Simulation summary

When BiVO4 (C2/c) is measured, the field gradient asymmetry is 0.38 (for V, by solid-state ⁵¹V NMR, on a polycrystal). Calculations on BVO in Pnna, no. 52 with r2SCAN yield a principal EFG component Vzz at the Bi site of -44.8 ×10²¹ V/m², an electric field gradient asymmetry η at the bismuth nucleus of 0.28, a magnitude of e²qQ/h at the Bi site of 457 MHz, a highest Bi NQR frequency of 75.7 MHz, a principal EFG component Vzz at the V site of 4.19 ×10²¹ V/m² and an electric field gradient asymmetry η at the vanadium nucleus of 0.46. Calculations on Rb2UO2Se2 in C2/m, no. 12 with r2SCAN+rVV10 yield a principal EFG component Vzz at the O site of 0.82 ×10²¹ V/m², an electric field gradient asymmetry η at the oxygen nucleus of 0.67, a magnitude of e²qQ/h at the O site of 0.505 MHz, a highest O NQR frequency of 0.141 MHz, a principal EFG component Vzz at the Se site of -11.3 ×10²¹ V/m² and an electric field gradient asymmetry η at the selenium nucleus of 0.09. Calculations on phosphosiderite (FePO4·2H2O) with r2SCAN+U yield a principal EFG component Vzz at the Fe site of -1.38 ×10²¹ V/m², an electric field gradient asymmetry η at the iron nucleus of 0.36, a principal EFG component Vzz at the P site of -0.33 ×10²¹ V/m² and an electric field gradient asymmetry η at the phosphorus nucleus of 0.80. Calculations on KCa4(BO3)3 in Ama2 with r2SCAN yield a principal EFG component Vzz at the K site of -1.86 ×10²¹ V/m², an electric field gradient asymmetry η at the potassium nucleus of 0.06, a magnitude of e²qQ/h at the K site of 2.72 MHz and a highest K NQR frequency of 1.36 MHz.